Computed values

Within DFT (r2SCAN), largely disordered Cd on top of a-ZrO₂, with 2 O/nm² at the interface (remark: a learned potential made the glass) is found to have a work function of the parted electrode of 4.871 eV and a unrelaxed work of separation of 2.218 J/m².
Within DFT-PBEsol, TlYSe₂ (No. 166) is found to have a mean electronic relative permittivity of 8.647 and a long-wavelength refractive index (mean over directions) of 2.941.
Ta₄YbNa₃O₁₂ (No. 6) was studied in DFT (r2SCAN), where its states at the Fermi level per eV per atom of its element (Yb 5d) equals 0.024, its states at the Fermi level per eV per atom of its element (Yb 4f) equals 0.61, its states at the Fermi level per eV per atom of its element (Ta 5d) equals 0.79 and its states at the Fermi level per eV per atom of its element (O 2p) equals 0.021.
NbLi₄KO₅ (No. 2) was studied in DFT (r2SCAN), where its quadrupole coupling size (Nb) equals 104 MHz and its highest NQR line (Nb) equals 17.1 MHz.
Within r²SCAN+rVV10, Ra2NpS6 (P42/nmc) is found to have an energy above hull of 4 meV/atom, a cohesive energy of 4.71 eV/atom, a density of 6.03 g/cm³ and a formation energy with spin-orbit coupling of -1.733 eV/atom.
Within r²SCAN+U, MoV₂SiO₆ (No. 1) is found to have a mean Bader basin volume (V) of 8.6 Å³, a mean Bader basin volume (Mo) of 12.2 Å³, a mean Bader basin volume (Si) of 2.6 Å³ and a mean Bader basin volume (O) of 11.3 Å³.
Within DFT (LDA), the point defect Ga_Sb (6-fold site) in Sb₄Te₃ (No. 166) (1 of 16 replaced) (remark: doubtful: it includes the strain energy of another functional's geometry) is found to have a substitution energy of -0.32 eV.
Al₄Fe₅Ge (No. 123) was studied in DFT (r2SCAN), where its density of states within about 0.2 eV of the Fermi level equals 0.552 states/eV per atom, its spin polarisation near the Fermi level equals -13.86 % and its largest spin moment on one atom equals 2.369 μB.
Sc2Pd2Au (P4/mbm) was studied in DFT (r2SCAN), where its states at the Fermi level per eV per atom of its element (Sc 3d) equals 1.08, its states at the Fermi level per eV per atom of its element (Pd 4d) equals 0.13 and its states at the Fermi level per eV per atom of its element (Au 5d) equals 0.064.
Within r²SCAN+rVV10, the cubic YP(100)/cubic Si(100) interface (remark: this method failed a lab check: work of separation) is found to have a work of separation of 1.25 J/m².
Ga₇Ag₁₂Mg₂ (No. 147) was studied in DFT (r2SCAN), where its states at the Fermi level equals 0.30 per eV per atom.
CoRhIn4 (Pmmm) (2 + 2 superlattice) was studied in DFT (LDA), where its density of states within about 0.4 eV of the Fermi level equals 0.601 states/eV per atom.
L10 PtCo was studied in DFT (r2SCAN), where its reflectance (450 nm) equals 64 %, its reflectance (550 nm) equals 65 %, its reflectance (633 nm) equals 64 % and its reflectance (650 nm) equals 64 %.
Within r²SCAN+U, TaMnLaSrO₆ (No. 7) (temperature: 600 K) is found to have a lattice thermal conductivity (a) of 1.8 W/(m K), a lattice thermal conductivity (b) of 1.6 W/(m K) and a lattice thermal conductivity (c) of 1.9 W/(m K).
Within hybrid DFT (HSE06), TiSrN₂ (No. 129) is found to have a calculated band gap of 1.95 eV. Measurements on TiSrN2 (P4/nmm) find a band gap of 1.63 eV (polycrystal, optical absorption edge).
Gd3Os2O10 (P-1) was studied in DFT (r2SCAN), where its formation energy equals -2.47 eV/atom.
Within hybrid DFT (HSE06), Hg₃Mg₃Se₅Te (No. 156) is found to have a calculated smallest direct gap of 0.242 eV.
Y2RhSn2 (C2/m) was studied in DFT (r2SCAN), where its nearest neighbours (Rh–Sn) equals 2.64 Å and its nearest neighbours (Y–Rh) equals 3.05 Å.
Within DFT (r2SCAN), Pt₆Ti₅Hf (No. 65) is found to have a mean field temperature of 366 K and a magnon bandwidth of 668 meV.
TaHfCrO₆ (No. 102) was studied in r²SCAN+U, where its calculated least direct gap equals 2.88 eV and its calculated band gap with spin-orbit coupling equals 2.72 eV.
Within r²SCAN+rVV10 shifted to the HSE06 gap, K2CuBr2Cl2 (Fmmm) is found to have a refractive index at 589 nm (along a) of 1.61, a refractive index at 589 nm (along b) of 2.06 and a refractive index at 589 nm (along c) of 1.99.
Ba3Fe2ZrO9 (P-3m1) was studied in r²SCAN+U, where its site moments (Fe) equals 3.57 μB.
BiBa₂O₄ (No. 1) was studied in GW (G0W0@HSE06), where its calculated band gap equals 0.93 eV.
Within r²SCAN+rVV10, ZnScInTe3 (Cmcm) is found to have a nearest neighbours (Zn–Te) of 2.62 Å, a nearest neighbours (Sc–Te) of 2.95 Å and a nearest neighbours (In–Te) of 3.42 Å.
PtBiTe (No. 198) was studied in r²SCAN+rVV10, where its volume equals 24.9 Å³/atom.
Within DFT (r2SCAN), CoSr₂O₄ (No. 139) is found to have an energy above hull of 18 meV/atom, a cohesive energy of 5.11 eV/atom and a density of 5.54 g/cm³.
Within MS2, δ2-MoN is found to have a density of states within about 0.2 eV of the Fermi level of 0.460 states/eV per atom and a mean Fermi velocity of 7.064 10⁵ m/s.
Within HSE06 + SOC, Sn₃SeS₃ (No. 11) is found to have a undoped Seebeck coefficient (third, 300 K) of -443 μV/K, a undoped Seebeck coefficient (third, 600 K) of -395 μV/K and a undoped Seebeck coefficient (third, 900 K) of -386 μV/K.
Within PBE0, the point defect V_O in monoclinic Ga₂O₃ is found to have a metastable transition level above valence band (+2/+1) of 3.69 eV and a metastable transition level above valence band (+1/0) of 2.58 eV.
Within hybrid DFT (HSE06), WCu₂Te₄ (No. 50) is found to have a calculated band gap of 1.03 eV.
Ir₂LaB₂ (No. 70) was studied in DFT (LDA), where its calculated band gap equals 0.00 eV.
InAg₂TeSe₄ (No. 119) was studied in DFT (r2SCAN), where its states at Fermi level with spin-orbit coupling equals 0.28 per eV per atom.